At the HSE06 + SOC level, electron transport in Al<sub>2</sub>GeO<sub>5</sub> in #63 shows a S at carrier concentration 1e+18 cm⁻³ and T = 600 K of -480 μV K⁻¹, a S at carrier concentration 1e+19 cm⁻³ and T = 600 K of -285 μV K⁻¹ and a S at carrier concentration 1e+20 cm⁻³ and T = 600 K of -115 μV K⁻¹.
According to r2SCAN, Sr2Pd4Zn3Ga in P-4m2 has a ratio of absorption cross-section to particle volume for a small sphere suspended in water at wavelengths of 400 to 700 nm of 29 μm²/μm³ and a ratio of absorption cross-section to particle volume for a small sphere suspended in water at wavelengths of 700 to 1350 nm of 4.4 μm²/μm³.
At the r²SCAN with HSE06 band edges level, a Na vacancy (V<sub>Na</sub>) in KNa<sub>2</sub>YSi<sub>6</sub>O<sub>15</sub> in #74 (in the growth environment that most promotes this defect) (remark: further charges may be stable) shows a formation energy ΔE<sub>f</sub> with the Fermi level at the center of the bandgap of 0.57 eV.
At the r²SCAN+U+rVV10 level, NaPb2MnCl8 in P2/m shows a resistivity × MFP, worst axis of 791 ×10⁻¹⁶ Ω m² and a current spin polarization of 100 %.
According to r²SCAN+U+rVV10, RbTlCoI<sub>4</sub> in #11 has a shortest Co–I distance of 2.59 Å, a shortest Tl–I distance of 3.52 Å and a shortest Rb–I distance of 3.56 Å.
According to r²SCAN with HSE06 band edges, As-site Si (Si<sub>As</sub>) in alpha-aluminum orthoarsenate (remark: further charges may be stable) has a zero-phonon energy for electron capture at a centre of charge 0 of 3.44 eV, a Franck-Condon shift d<sub>FC</sub> for capture of an electron by a center of charge 0 of 1.18 eV, a ⟨ħω⟩ (e⁻ capture, initial q = 0) of 85 meV, a lower-bound Huang-Rhys factor for capture of an electron by the defect with charge 0 of 13.9, a classical electron capture barrier ΔE<sub>b</sub> (initial charge 0) of 1.09 eV and a vertical emission energy for radiative electron capture by the 0 state of 2.26 eV.
According to HSE06 + SOC, holes in Sr3Ga3TaSi2O14 in P321 has a S at carrier concentration 1e+18 cm⁻³ and T = 600 K of 790 μV K⁻¹, a S at carrier concentration 1e+19 cm⁻³ and T = 600 K of 592 μV K⁻¹, a S at carrier concentration 1e+20 cm⁻³ and T = 600 K of 393 μV K⁻¹ and a S at carrier concentration 1e+21 cm⁻³ and T = 600 K of 193 μV K⁻¹.
Experiment gives TiO2 (rutile, P42/mnm) a bulk modulus of 213.6 GPa (single crystal, 298 K, isothermal, ultrasonic). According to r2SCAN, TiO2 in C2/m has a bulk modulus K of 173 GPa.
According to r2SCAN, LaNiRhSnAs in #129 has an ε<sub>2</sub> at 0.5 eV excluding the intraband (Drude) term of 33, an ε<sub>2</sub> at 0.75 eV excluding the intraband (Drude) term of 51, an ε<sub>2</sub> at 1 eV excluding the intraband (Drude) term of 35, an ε<sub>2</sub> at 1.25 eV excluding the intraband (Drude) term of 25, an ε<sub>2</sub> at 1.5 eV excluding the intraband (Drude) term of 22 and an ε<sub>2</sub> at 2 eV excluding the intraband (Drude) term of 17.
At the r²SCAN+rVV10 with HSE06 band edges level, Te vacancy in Cd2TeSe in I-42d (in the growth that favours it most) (remark: further charges may be stable) shows an E<sub>f</sub>(q = +2, E<sub>F</sub> = E<sub>VBM</sub>) of -0.04 eV and an E<sub>f</sub>(q = 0, E<sub>F</sub> = E<sub>VBM</sub>) of 1.71 eV.
According to r²SCAN+U, YNi(SO<sub>4</sub>)(OH)<sub>3</sub> in #62 has a magnetic moment per atom of 0.00 Bohr magnetons per atom.
At the r²SCAN+U level, RbMnF<sub>4</sub> in #14 (remark: the magnetic order is undecided) shows a magnetic moment per atom of 0.67 Bohr magnetons per atom.
According to r2SCAN, Sc<sub>6</sub>Mg<sub>2</sub>Co in #38 has a number of interstitial electrons per formula unit of 0.51.
Measurements on Fe2P (P-62m) find a magnetic anisotropy constant of 2.32 MJ/m³ (at 4.2 K, by magnetisation measurements, on a single crystal) and a net moment of 0.98 μB/atom (by magnetisation measurements, on a single crystal). At the r²SCAN + SOC level, allabogdanite (diiron phosphide) shows a magneto-crystalline anisotropy energy density K<sub>MCA</sub> of 0.80 MJ/m³, a magnetic hardness parameter κ of 0.94, a BH_max limit of 229 kJ/m³ and a spin-only saturation magnetization μ₀M_s of 1.07 T.
At the r²SCAN+rVV10 level, C<sub>14</sub>H<sub>18</sub>CoN<sub>12</sub>O<sub>8</sub> in #2 shows a ΔE<sub>hull</sub> of 236 meV per atom, a cohesive energy of 4.75 eV per atom and a ρ of 1.73 g/cm³.
According to r2SCAN, MgZn<sub>2</sub>CrN<sub>4</sub> in #31 has an elastic tensor component C<sub>44</sub> of 57.6 GPa, an elastic tensor component C<sub>55</sub> of 64.7 GPa and an elastic tensor component C<sub>66</sub> of 65.9 GPa.